| formula | space group | system | method | remark | result | observed |
|---|---|---|---|---|---|---|
| Sn<sub>2</sub>Re<sub>2</sub>Se<sub>5</sub>Te<sub>3</sub> | P3m1 | - | rev-vdW-DF2 | - | D(E) averaged from about 0.4 eV below to about 0.4 eV above E<sub>F</sub> 0.605 states/eV per atom | - |
| TlBeF3 | Pnma | - | r²SCAN shifted to the HSE06 gap | - | n<sub>a</sub>(589 nm) 1.67; b-axis refractive index at 589 nm 1.65; real part of the refractive index for E ∥ c at 589 nm 1.72 | - |
| monolayer PdS2 on 1T-TaS2 | - | - | r²SCAN+rVV10 | - | unrelaxed work of separation W<sub>sep</sub> 0.280 J/m^2; sheet-to-surface distance 3.095 Å; WF of the contact 5.194 eV; shift of the vacuum level caused by the 2D overlayer -0.022 eV | - |
| Mn<sub>4</sub>Co<sub>3</sub>Ni | I4/mmm | (100) face, 10.0 Å thick film | r²SCAN | - | E<sub>surf</sub> 2.36 J/m^2 | - |
| Sr3Ni2O6 | R-3c | - | r²SCAN+U | - | average self-force constant of Sr 138 N/m; average self-force constant of Ni 329 N/m; average self-force constant of O 168 N/m | - |
| M-YTaO<sub>4</sub> | C2/c | uniaxial ε_[100] = +3%, ε<sub>⊥</sub> = 0 | MS1 | - | calculated band-gap energy 4.54 eV | unstrained YTaO4 (C2/c): band gap = 5.0 eV (transmittance) |
| trigonal La<sub>2</sub>O<sub>3</sub> (0001)/KLaTe<sub>2</sub> (10-14) stack | - | - | r²SCAN+rVV10 | - | work of separation 0.87 J/m^2; shortest interfacial contact distance 2.15 Å; interfacial dipole shift -0.65 eV | - |
| ZrSiC<sub>2</sub> | P3m1 | - | r²SCAN | doubtful | electron effective mass 0.26 m_0 | - |
| Pb<sub>0.109</sub>Mg<sub>0.891</sub>S | Fm-3m | chemically disordered alloy | r²SCAN+rVV10 | - | atomic volume 18.5 Å³/atom | - |
| Ca<sub>4</sub>Ta<sub>2</sub>O<sub>9</sub> | P2<sub>1</sub>/c | (10-2) face, CaO-terminated, with Ca<sub>2</sub>O beneath, from the bulk band edges | r²SCAN | - | conduction band minimum below the vacuum level 0.72 eV | - |
| Ti<sub>6</sub>O | P-31m | - | r²SCAN | - | 1D u<sub>rms</sub>(Ti) at 0 K 0.043 Å; 1D u<sub>rms</sub>(O) at 0 K 0.052 Å | - |
| Ti5MnRu4 | P4/mmm | - | r²SCAN | - | μ_Mn 1.60 μB | - |
| Ag2GeTe3 | Cc | - | HSE06 + spin-orbit coupling | - | S (undoped, highest-σ direction, 300 K) -267 μV/K; S (undoped, highest-σ direction, 600 K) -126 μV/K; S (undoped, highest-σ direction, 900 K) -41 μV/K; thermopower S at 300 K (undoped, direction of second-highest electrical conductivity) -336 μV/K; thermopower S at 600 K (undoped, direction of second-highest electrical conductivity) -170 μV/K; thermopower S at 900 K (undoped, direction of second-highest electrical conductivity) -149 μV/K | - |
| Y<sub>2</sub>VO<sub>4</sub>(PO<sub>4</sub>) | I-4m2 | - | r²SCAN | - | Fröhlich polaron constant α of conduction electrons 3.74; polaron binding energy for electrons 266 meV; effective mass of the electron polaron 4.5 m_0; Fröhlich electron-phonon coupling parameter for holes 6.06; mean longitudinal optical phonon energy 67 meV | - |
| PtAg5 | P-6m2 | - | r²SCAN | - | a-axis lattice constant 2.850 Å; c 14.32 Å; ρ 12.10 g/cm3; ⟨d<sub>NN</sub>⟩ 2.850 Å | - |
| Ti<sub>2</sub>Ta<sub>2</sub>Rh | I4/mmm | - | r²SCAN | - | reflectance at a wavelength of 450 nm 49 %; reflectance at a wavelength of 550 nm 59 %; reflectance at a wavelength of 633 nm 61 %; reflectance at a wavelength of 650 nm 62 % | - |
| Na<sub>3</sub>Li<sub>4</sub>SrAg<sub>2</sub>Mg<sub>2</sub>Te<sub>8</sub> | C2 | - | r²SCAN | - | formation energy from the elements -1.03 eV per atom | - |
| NbWO<sub>5</sub> | P-1 | (2-10) face | r²SCAN | - | E<sub>surf</sub> 0.98 J/m^2 | - |
| Pd<sub>3</sub>Bi<sub>2</sub>S<sub>2</sub> | C2/m | V<sub>Bi</sub> (q = 0), 4i, frac. coords. 0.28 0 0.78, μ_Bi at the Bi-rich limit | r²SCAN | - | formation energy before geometry optimization 0.58 eV; ΔM<sub>tot</sub> 0.0 μB | - |
| RbKNpBr<sub>6</sub> | P-31c | - | r²SCAN+U | - | formation energy from the elements -1.83 eV per atom | - |
| Mg<sub>2</sub>Pd<sub>4</sub>InSn | R-3m | - | r²SCAN | metallic, and in good metals electrons carry most of the heat | Pugh's ratio B/G 3.09; longitudinal speed of sound 4.48 km s⁻¹; transverse speed of sound 2.13 km s⁻¹; mean sound speed 2.40 km s⁻¹; characteristic Debye temperature Θ 279 K; minimum phonon thermal conductivity 0.75 W m⁻¹ K⁻¹ | - |
| WAgNi<sub>4</sub> | F-43m | - | optB88-vdW | - | calculated band-gap energy 0.00 eV | - |
| SrSn3S4 | Pm | - | r²SCAN | signs depend on the cell's orientation | second-harmonic generation coefficient d12 29.6 pm/V; second-harmonic generation coefficient d11 20.9 pm/V; second-harmonic generation coefficient d13 19.6 pm/V; second-harmonic generation coefficient d32 14.4 pm/V; second-harmonic generation coefficient d33 -11.1 pm/V; second-harmonic generation coefficient d31 -2.02 pm/V | - |
| BiBr<sub>3</sub> | C2/m | (001) in-plane biaxial strain of +1% | HISS | - | calculated band-gap energy 3.73 eV | - |
| PbNi(SeO<sub>3</sub>)<sub>2</sub> | Cmc2<sub>1</sub> | - | r²SCAN+U and HSE06 | - | elastic modulus c<sub>11</sub> 160 GPa; elastic modulus c<sub>12</sub> 54.0 GPa; elastic modulus c<sub>13</sub> 44.8 GPa; elastic modulus c<sub>22</sub> 127 GPa; elastic modulus c<sub>23</sub> 41.1 GPa; elastic modulus c<sub>33</sub> 77.9 GPa | - |
| GaCr3VTe8 | R3m | at 300 K | r²SCAN+rVV10 | - | force from third-order IFCs as % of that from second-order IFCs at classical thermal displacements 19; percent of heat-carrying phonon scattering due to four-phonon processes 16; coherence contribution to lattice thermal conductivity in percent 7 | - |
| Cs<sub>2</sub>Cd<sub>2</sub>SnTe<sub>4</sub> | C2/m | - | r²SCAN+rVV10 | - | main component V<sub>zz</sub> of the EFG tensor at Sn 10.5 ×10²¹ V/m²; asymmetry parameter of the electric field gradient at Sn 0.02 | - |
| Mg<sub>3</sub>CoCl<sub>8</sub> | R-3m | - | r²SCAN+U+rVV10 | - | main component V<sub>zz</sub> of the EFG tensor at Mg 0.27 ×10²¹ V/m²; asymmetry parameter of the electric field gradient at Mg 0.13; size of the Mg NMR quadrupolar coupling C<sub>Q</sub> 1.29 MHz; Mg NQR frequency ν<sub>NQR</sub> (highest line) 0.385 MHz; main component V<sub>zz</sub> of the EFG tensor at Co 8.65 ×10²¹ V/m²; asymmetry parameter of the electric field gradient at Co 0.00 | - |
| CuSbS2 | Pnma | - | r²SCAN+rVV10 | - | distance to the convex hull 99 meV per atom; atomization energy per atom 3.50 eV per atom; ρ 4.66 g/cm3; E<sub>form</sub> (SOC) -0.225 eV per atom | density = 4.98 g/cm³ (orthorhombic), formation enthalpy = -119 kJ/mol (298 K, EMF) |
| HfZrS2Se2 | Cm | sheet, 3 layers | HSE06+D3 | - | cleavage energy 0.24 J/m^2 | - |
| laurionite-type Sr(OH)I | - | - | r²SCAN | - | size of the O NMR quadrupolar coupling C<sub>Q</sub> 8.13 MHz; O NQR frequency ν<sub>NQR</sub> (highest line) 2.44 MHz; main component V<sub>zz</sub> of the EFG tensor at H 4.50 ×10²¹ V/m²; asymmetry parameter of the electric field gradient at H 0.01; size of the H NMR quadrupolar coupling C<sub>Q</sub> 0.311 MHz; H NQR frequency ν<sub>NQR</sub> (highest line) 0.234 MHz | - |
| SrAs2S4 | P1 | - | r²SCAN | - | ρ 3.28 g/cm3; formation energy ΔE<sub>cp</sub> relative to the most competing phases 54 meV per atom; atomization energy per atom 3.55 eV per atom | - |